Au5SnSb2 (P21/m), 119Sn Mössbauer spectrum | r²SCAN | Sn IS vs. CaSnO₃ or SnO₂ 2.28 mm/s | Sn quadrupole splitting 0.69 mm/s | Vzz at the Sn nucleus -7.59 ×10²¹ V/m² | asymmetry parameter of the electric field gradient at Sn 0.75
triclinic C₁₄H₆Mn₂O₆ (#2), at 1.5 GPa | r²SCAN+rVV10 | average volume per atom 10.5 Å³/atom; vs experimental value: C14H6Mn2O6 (P-1) at ambient pressure: volume = 12.14 Å³/atom (150 K, diffraction)
tetragonal ErB₂C₂ (#127), free carriers (electrons) | r²SCAN with spin–orbit coupling (remark: The undoped crystal's own electrons and holes change the coefficient by 10 μV/K or more up to 10²⁰ per cm³ at 300 K, up to 10²¹ at 600 K and up to 10²¹ at 900 K, and the second set's often at heavier doping and lower temperature too. Those values hang on the overlap, and on giving electrons and holes the same relaxation time. r2SCAN can close a real gap. In the DFT code and without spin-orbit coupling, HSE06 gives these bands no gap) | absolute Seebeck coefficient S(T = 300 K) at doping level N = 1e+18 cm⁻³ -6 μV/K | absolute Seebeck coefficient S(T = 300 K) at doping level N = 1e+19 cm⁻³ -6 μV/K | absolute Seebeck coefficient S(T = 300 K) at doping level N = 1e+20 cm⁻³ -6 μV/K | absolute Seebeck coefficient S(T = 300 K) at doping level N = 1e+21 cm⁻³ -4 μV/K
VO2(B) (C2/m) | r²SCAN+U (remark: has imaginary modes; without LO-TO splitting) | highest-frequency Γ mode without LO–TO splitting 913 1/cm; vs experimental value: VO2 (low-temperature phase, P21/c): highest zone-centre phonon = 710 cm⁻¹ (infrared-active, E perpendicular to a_m, infrared spectroscopy)
AgCu2PS4 (Pmn21), interstitial H | DD-RSH-CAM | trap level Et − Ev (+1/-1) 1.45 eV | trap depth Ec − Et (+1/-1) 1.41 eV
monoclinic Sc₅SiO₅ (#12) | r²SCAN | ρ_calc 3.50 g/cm³
AuCrSnTe5 (Cm) | r²SCAN+rVV10 | maximum on-site magnetic moment 3.14 μB | μ_0M_s 0.00 T | Fermi-level spin polarization magnitude 0.00 % | energy gain of the FM state over the most stable alternative spin configuration -39 meV per magnetic atom
PbCu2O4 (I41/a) | r²SCAN+U | calculated minimum vertical gap between the valence and conduction bands 0.21 eV
triclinic Mg₃Hf₅O₁₃ (#2) | r²SCAN | modulus of elasticity in shear 86 GPa | Young's modulus of elasticity 221 GPa
monoclinic Y₄ScIn (#11) | r²SCAN | m(Sc) 0.22 μB
Ti2PTe2 (R-3m) | r²SCAN+rVV10 | ε2 at 0.5 eV excluding the intraband (Drude) term 14 | ε2 at 0.75 eV excluding the intraband (Drude) term 11 | ε2 at 1 eV excluding the intraband (Drude) term 6.9 | ε2 at 1.25 eV excluding the intraband (Drude) term 10 | ε2 at 1.5 eV excluding the intraband (Drude) term 16 | ε2 at 2 eV excluding the intraband (Drude) term 17
P6₃/mmc MoS₂(0001)/P6₃/mmc SrIn₂P₂(0001) stack | r²SCAN+rVV10 | interfacial work of separation 0.61 J m⁻² | shortest distance across the interface 2.73 Å | interface dipole potential step ΔV 0.65 eV
triclinic C₅H₉N₃S (#2) | r²SCAN+rVV10 | electron effective mass me* at 19° to [011̄] 1.0 m_0 | electron effective mass me* at 11° to [011] 4.8 m_0 | electron eff. mass (4° off the (100) normal) 36 m_0
AlSnInGaOx glass (Al:Sn:In:Ga = 40:30:20:10) | r²SCAN+rVV10 (remark: a learned potential made the glass) | electronic dielectric constant 3.66 | static dielectric constant 12.4
tetragonal K₃MnBr₅ (#140) | r²SCAN+U+rVV10 | average Bader volume of K 21.9 Å3 | average Bader volume of Mn 14.4 Å3 | average Bader volume of Br 41.0 Å3
Ca2LaMg2In2 (R-3m) | r²SCAN | ε2 at 3 eV excluding the intraband (Drude) term 10 | ε2 at 5 eV excluding the intraband (Drude) term 4.4
rhombohedral Cs₃Ag₃As₂ (#166) | full matrix elements in PBEsol, on HSE06's bands | μp (full-matrix-element calculation) 5 cm²/(V s)
tetragonal NiPdCu (#107) | r²SCAN | shortest Ni–Cu bond length 2.47 Å | shortest Ni–Pd bond length 2.59 Å
ZrTaYOx glass (Zr:Ta:Y = 53:35:12) | r²SCAN+rVV10 (remark: a learned potential made the glass) | volumetric mass density 6.370 g/cm³ | Young's modulus of elasticity 112.507 GPa | average cation CN 6.219 | mean bond distance 2.100 Å | formation energy E_f -3.451 eV per atom
trigonal Zn₇Be₇Se₁₀S₄ (#143) | r²SCAN | magnetization M 0.00 μB per atom
trigonal GaBN₂ (#156), +2% biaxial strain in (0001), no Poisson relaxation | HSE | calculated bandgap energy 4.70 eV
Pm3̄m TiRu(111)/Pnma La₂TiO₅(001) stack | r²SCAN+rVV10 | shortest distance across the interface 1.91 Å | interface dipole potential step ΔV 2.06 eV
CuHf2As3 (P-4m2), on the lattice of CuHf2Sb3 | WC | density of states within about 0.2 eV of the Fermi energy 0.445 states/eV per atom
tetragonal YRhSi (#129) | r²SCAN | σ_abs/V for a small spherical nanoparticle in water at λ = 400–700 nm 18 μm²/μm³ | σ_abs/V for a small spherical nanoparticle in water at λ = 700–1350 nm 5.9 μm²/μm³